Computed values

Within r²SCAN+rVV10, monoclinic K2SrNpTe4 (P2/m, monoclinic) is found to have a cell volume per atom of 37 Å³ per atom. Within MACE-MPA-0 (machine-learned potential), tetragonal Ir4Rh4Zn4Al3In (P-42m, tetragonal) is found to have a cell volume per atom of 14 Å³ per atom. trigonal Cu2Co3O5 (P3m1, trigonal) was studied in r²SCAN+U, where its cell volume per atom equals 10 Å³ per atom. Within EAM (force field), hexagonal TiCo7 (P-6m2, hexagonal) is found to have a cell volume per atom of 12 Å³ per atom. orthorhombic CuZn5S5I (Pmc21, orthorhombic) was studied in r²SCAN+rVV10, where its cell volume per atom equals 21 Å³ per atom. Within r²SCAN+U, rhombohedral Cs4KLiFe2F12 (R-3m, rhombohedral) is found to have a cell volume per atom of 18 Å³ per atom. Within r²SCAN+rVV10, orthorhombic Ba6Bi3O (Cmc21, orthorhombic) is found to have a cell volume per atom of 45 Å³ per atom. tetragonal copper(II) fluoride (CuF2) (P42/mnm, tetragonal) was studied in DFT (r2SCAN) (remark: not the ground state), where its cell volume per atom equals 11 Å³ per atom. In the lab, CuF2 (P21/c) shows a volume of 11.45 Å³/atom (diffraction). Within DFT (r2SCAN), monoclinic Y4Au2O (P21/m, monoclinic) is found to have a cell volume per atom of 24 Å³ per atom. Within DFT (r2SCAN), Ti2CrIr2CuGa2 (Fmm2) is found to have a cell volume per atom of 14 Å³ per atom. Within HSE12s+SOC, monoclinic In4BAs2PSb2 (Cm, monoclinic) (under biaxial strain of -2.4% in the (001) plane) is found to have a cell volume per atom of 26 Å³ per atom. Within DFT (r2SCAN), tetragonal triuranium silicide is found to have a cell volume per atom of 19 Å³ per atom. Measurements on U3Si (I4/mcm) find a volume of 19.77 Å³/atom (diffraction).